Task: give the experimental result for Sr2Sn (Pnma, 12 atoms per cell, experimental column).
Answer: unit cell volume 455.4 Å³

Task: give the experimental result for Gd (hcp, P63/mmc, 2 atoms per cell).
Answer: unit cell volume 66.2 Å³

Q: What unit cell volume has been measured for Al2Pt (CaF2 type, Fm-3m, 12 atoms per cell)?
A: 207.6 Å³.

Task: give the experimental result for YMoB4 (Pbam, Z = 4, X-ray diffraction).
Answer: unit cell volume 254.9 Å³

Q: What unit cell volume has been measured for C4H3O4Cl (P21/c, Z = 4, 180 K, diffraction)?
A: 602.5 Å³.

Q: What unit cell volume has been measured for NaErS2 (α-NaFeO2 type, R-3m, hexagonal axes, Z = 3, X-ray diffraction)?
A: 268.5 Å³.

Q: What unit cell volume has been measured for C3H10PO5N (P21/c, 80 atoms per cell, 293 K, diffraction)?
A: 757.1 Å³.

Q: What unit cell volume has been measured for DyMg3 (BiF3 type, Fm-3m, Z = 4, X-ray diffraction)?
A: 383.8 Å³.

Q: What unit cell volume has been measured for Mg2Cu3SbO6 (R-3c, hexagonal axes, 72 atoms per cell)?
A: 849 Å³.

Q: What unit cell volume has been measured for Rb3Mn2Cl7 (I4/mmm, Z = 2, diffraction)?
A: 677.1 Å³.

Q: What unit cell volume has been measured for SnSb (NaCl type, Fm-3m, 8 atoms per cell)?
A: 230.3 Å³.

Task: give the experimental result for KMgH3 (cubic perovskite, Pm-3m, 5 atoms per cell, 298 K, XRD).
Answer: unit cell volume 65.21 Å³

Q: What unit cell volume has been measured for MgH8Cl2O4 (Pbcn, Z = 4, 200 K, diffraction)?
A: 675.2 Å³.

Task: give the experimental result for NbRu (P4/mmm, Z = 1, diffraction).
Answer: unit cell volume 31.77 Å³

Task: give the experimental result for Fe2O3 (hematite (α, corundum), R-3c, hexagonal axes, Z = 6).
Answer: unit cell volume 301.8 Å³

Q: What unit cell volume has been measured for Lu2Ni3B6 (Cmmm, Z = 2, diffraction)?
A: 226.3 Å³.